Calculated properties

cubic K2SiF6 (Fm-3m, no. 225), at 9 GPa by HSE06@PBE → calculated smallest valence-to-conduction band gap at the same k-point 11.11 eV [measured: K2SiF6 (Fm-3m) at ambient pressure: optical gap 9.6 eV (powder, 7.3 K, exciton peak in synchrotron VUV luminescence excitation spectrum)]
alpha-NiS (P6_3/mmc, no. 194) by DFT (LDA) (remark: without LO-TO splitting) → highest phonon wavenumber at q = 0 (without LO–TO splitting) 318 cm-1 [measured: NiS (R3m): highest zone-centre phonon 370 cm⁻¹ (Raman)]
Mg2ZrBr6 (P21/m) by r2SCAN+rVV10 → ρ 4.35 g/cm³, energy above the convex hull of competing phases 23 meV atom⁻¹, cohesive energy 3.68 eV per atom
Ga6PbSi4 (R-3c) by r2SCAN, from the optical spectrum → Drude plasma frequency 4.99 eV
WNb2 (P-3m1), on the lattice of WMo2 by DFT (LDA) → mean density of states in a window of roughly ±0.2 eV centred on EF 0.703 states/eV per atom, mean carrier speed at the Fermi energy 6.222 10⁵ m/s
Ba3Hg10In (Immm, no. 71) by r2SCAN+rVV10 → cell volume per atom 27.8 Å3/atom
rhombohedral La2CoMnO6, start: HSE06 by G0W0 from HSE06 → G0W0 quasiparticle band gap with an HSE06 starting point 2.60 eV, minimum spin-conserving direct band gap (HSE06+G0W0) 3.39 eV, energy separation between spin-up and spin-down conduction band minima from one-shot GW on HSE06 0.47 eV, energy separation between spin-up and spin-down valence band maxima from one-shot GW on HSE06 0.32 eV
PbVS2 (P63/mmc) by DFT-r2SCAN → cell volume per atom 20.7 Å3/atom